First-principles data

SnIn2GeBr6 (space group P4mm) by HSE06 hybrid DFT -> calculated min. direct gap 1.00 eV, calculated SOC-corrected band gap 0.79 eV, calculated direct gap Eg,dir with spin-orbit coupling included 0.80 eV
ordered ZnTe0.5S0.5 (space group Cm) by r²SCAN+rVV10 -> shear modulus 30 GPa, Young's modulus E 77 GPa
UCu2Na2S4 (space group C2/m) by r2SCAN meta-GGA -> conduction-band effective mass 10.00 m_0
La3Al5O12 (space group Ia-3d), at 300 K by r2SCAN meta-GGA -> median mean free path Λ of thermal energy carriers 220 nm, median group speed of heat-conducting phonon modes 3.8 km s⁻¹, median phonon scattering time for heat-carrying modes 36 ps
NaCeClF4 (space group C2/m) by r2SCAN meta-GGA -> per-atom electron population of the occupied Ce(5d) states 1.2, Ce 5d-band center vs. VBM (occupied states) -3.77 eV, per-atom electron population of the occupied Ce(4f) states 0.8, Ce 4f-band center vs. VBM (occupied states) -2.46 eV, per-atom electron population of the occupied Cl(3p) states 5.3, Cl 3p-band center vs. VBM (occupied states) -0.96 eV
CdIn2SnO6 (space group R3) by DFT-LDA -> hole conductivity effective mass (directional harmonic mean) 1.884 m_0
Fe2ThGe2 (space group I4/mmm) by r2SCAN meta-GGA -> germanium electric field gradient (Vzz) 8.88 ×10²¹ V/m², Ge quadrupolar asymmetry parameter ηQ 0.21, Ge NQCC (absolute value) 42.1 MHz, highest ν_NQR(Ge) 6.99 MHz
Ag4ScY5 (space group P4/mmm) by r2SCAN meta-GGA -> plasma energy 3.22 eV, root mean square (RMS) electron velocity on the Fermi surface 3.66 ×10⁵ m/s, ρ0 × λ 19.6 ×10⁻¹⁶ Ω m², ħω_p,min 1.30 eV, plasma frequency along the direction where it is highest 3.83 eV, best-axis ρλ 14.0 ×10⁻¹⁶ Ω m²
Cs3(B12H12)Cl (space group R-3m), holes by HSE06 with spin–orbit coupling -> peak thermoelectric power factor per relaxation time at 300 K 17 ×10¹⁰ W/(m K² s), peak thermoelectric power factor per relaxation time at 600 K 21 ×10¹⁰ W/(m K² s), peak thermoelectric power factor per relaxation time at 900 K 20 ×10¹⁰ W/(m K² s)
bismuthinite (bismuth sulfide), vanadium atom occupying a Bi lattice site, 4c (0.01, 0.25, 0.17) by r²SCAN+rVV10 with HSE06 band edges -> (2+/+) level relative to the valence band maximum 0.87 eV, (2+/+) level's depth below the conduction band minimum 1.12 eV, (+/0) level relative to the valence band maximum 1.01 eV, (+/0) level's depth below the conduction band minimum 0.97 eV, (0/-) level relative to the valence band maximum 1.37 eV, (0/-) level's depth below the conduction band minimum 0.61 eV
Ta3VIr4 (space group P2/m) by r2SCAN meta-GGA -> volume per atom 15 Å3/atom
monoclinic silver antimony sulfide (space group C2/c), starting from the monoclinic Cc structure by r2SCAN meta-GGA -> volume per atom 24 Å3/atom; vs expt.: volume = 23.17 Å³/atom (diffraction)
CoAs2 (space group P21/c) by HSE06 with spin–orbit coupling -> ni at 300 K 7.6e+16 cm^-3, ni at 600 K 4.6e+18 cm^-3, ni at 900 K 2.6e+19 cm^-3
LiScMgPt (space group F-43m) by r2SCAN meta-GGA -> Bader partial charge averaged over Li sites 0.82 e, Bader partial charge averaged over Sc sites 1.49 e, Bader partial charge averaged over Mg sites 1.46 e, Bader partial charge averaged over Pt sites -3.77 e
SnFeW (space group F-43m) by r2SCAN meta-GGA -> per-atom electron population of the occupied W(5d) states 4.9, W 5d-band center vs. VBM (occupied states) -2.27 eV, per-atom electron population of the occupied Fe(3d) states 7.0, Fe 3d-band center vs. VBM (occupied states) -1.57 eV, per-atom electron population of the occupied Sn(5s) states 1.3, Sn 5s-band center vs. VBM (occupied states) -8.15 eV
Sr2MgPd4Sb3 (space group P-4m2) by r2SCAN meta-GGA -> DOS(EF) (with SOC) 0.42 per eV per atom
Zn6CuPt2 (space group C2/m) by r2SCAN meta-GGA -> reflectance (λ = 450 nm) 57 %, reflectance (λ = 550 nm) 63 %, reflectance (λ = 633 nm) 66 %, reflectance (λ = 650 nm) 67 %
ReTl2Br2F4 (space group C2/m) by r²SCAN+rVV10 shifted to the HSE06 gap -> absorption threshold for vertical transitions at α = 1 μm⁻¹ 3.25 eV, calculated absorption onset energy minus bandgap 0.10 eV, absorption threshold for vertical transitions at α = 10 μm⁻¹ 4.81 eV, α_direct at λ = 589 nm 0.00 per μm, photovoltaic efficiency limit of a 0.5 μm film from direct optical transitions 1.5 %
Cu2KCsC4 (space group P4/mmm), at the lattice parameters of KRbCu2C4 by DFT (PBEsol) -> calculated minimum direct band gap 1.483 eV
Ta0.25V0.75B2 (space group P6/mmm), random alloy by r2SCAN meta-GGA -> mixing enthalpy 14.4 meV/atom, enthalpic interaction parameter 0.231 eV per shared site, mass density 7.13 g/cm^3, excess volume relative to Vegard's law 0.9 %
Ac2O6S (space group C2/c) by r2SCAN meta-GGA -> actinium electric field gradient (Vzz) -6.92 ×10²¹ V/m², Ac quadrupolar asymmetry parameter ηQ 0.37, sulfur electric field gradient (Vzz) 0.73 ×10²¹ V/m², S quadrupolar asymmetry parameter ηQ 0.36, S NQCC (absolute value) 1.22 MHz, highest ν_NQR(S) 0.622 MHz
Y1.25Gd0.75O3 (space group Ia-3), random alloy by r2SCAN meta-GGA -> mean absolute spin magnetic moment within Gd atomic spheres 6.85 Bohr magnetons
cubic Al(111) with a cubic V3Sn(110) overlayer, fit 2 by r²SCAN+rVV10 -> ideal work of separation 4.52 J/m2, shortest film–substrate distance 2.53 angstrom, work function difference (V3Sn minus Al) -0.260 eV
Nb2S3O (space group Pm) by DFT-LDA (remark: doubtful: it includes the strain energy of another functional's geometry) -> formation energy per atom -1.7 eV per atom